Simulation summary

* Ca3AsBr3 (space group Pm-3m), electrons: HSE06 with spin–orbit coupling (S²σ/τ)_max at room temperature 11 ×10¹⁰ W/(m K² s), (S²σ/τ)_max at T = 600 K 32 ×10¹⁰ W/(m K² s), (S²σ/τ)_max at T = 900 K 58 ×10¹⁰ W/(m K² s)
* Ti3SiGe4 (space group Amm2), in the Sn3SiGe4 lattice: GGA-PBEsol frequency of the lowest Γ-point optical mode (negative values denote imaginary frequencies) -103.7 cm-1
* zinc-blende ZnSe (space group F-43m), native selenium interstitial, at the chemical potential limit most favorable to the defect: r2SCAN with HSE06 band edges formation energy E_f of the defect with charge +2 for a Fermi level at the top of the valence band 2.17 eV, formation energy E_f of the defect with charge +1 for a Fermi level at the top of the valence band 2.00 eV, formation energy E_f of the defect with charge 0 for a Fermi level at the top of the valence band 2.48 eV
* LaZn3In (space group Cmme): r²SCAN elastic modulus c11 117 GPa, elastic modulus c12 57.4 GPa, elastic modulus c13 42.4 GPa, elastic modulus c22 109 GPa, elastic modulus c23 58.5 GPa, elastic modulus c33 112 GPa
* Zn3Ta2O8 (space group C2/c): r2SCAN+rVV10 energy separation to the next conduction band at the CBM 0.13 eV, smallest energy separation to the next band among states near the valence band maximum 0.00 eV, minimum eigenvalue of the hole effective-mass tensor 3.02 m0, mh* along the heaviest direction 16.65 m0, splitting between the spin-up and spin-down valence band maxima 0.00 eV, energy separation to the next band at the valence band maximum 0.12 eV
* PtTe (space group R-3m): HSE calculated electronic band gap Eg with SOC included 0.00 eV [experiment: band gap = 0 eV (a metal, no gap)]
* Ca2IrB (space group R3m): r2SCAN+rVV10 imaginary dielectric function ε2 (interband only) at 3 eV 7.0, imaginary dielectric function ε2 (interband only) at 5 eV 2.9
* VMo7S16 (space group P-6m2): r2SCAN+rVV10 G 39 GPa, E 95 GPa
* EuMgGa3 (space group I-4m2): r²SCAN magnetization 0.78 T, P(EF) 22 %
* La3Ag (space group P4/mmm), (100) surface, ending in 2 La over LaAg: r²SCAN WF 2.81 eV
* Ca4Ag3Ga (space group P4/mmm): r²SCAN mean atomic volume 24.8 Å³ per atom
* Ti3W (space group Fm-3m), Ti 2p core level, reference: titanium, in space group 194: r²SCAN binding energy below the Fermi energy 453.38 eV, core-level ΔEb -0.42 eV, initial-state CLS -0.63 eV, final-state contribution to the CLS 0.22 eV
* CrMn2Ni (space group P4/mmm), uniaxial [100] strain of +1.5%, laterally clamped: MEAM (force field) frequency of the lowest Γ-point optical mode (negative values denote imaginary frequencies) 166.0 cm-1
* In2Al3P5 (space group Imm2): GFN1-xTB (tight binding) frequency of the lowest Γ-point optical mode (negative values denote imaginary frequencies) 51.78 cm-1
* Sr2ZnBiP (space group P21/m), for T = 300 K: r2SCAN+rVV10 a-axis lattice thermal conductivity 1.3 W/(m K), κL along b 3.0 W/(m K), lattice thermal conductivity along the c axis 1.1 W/(m K)
* Cu2CrO4 (space group Fd-3m): r2SCAN+U P(EF) -100 %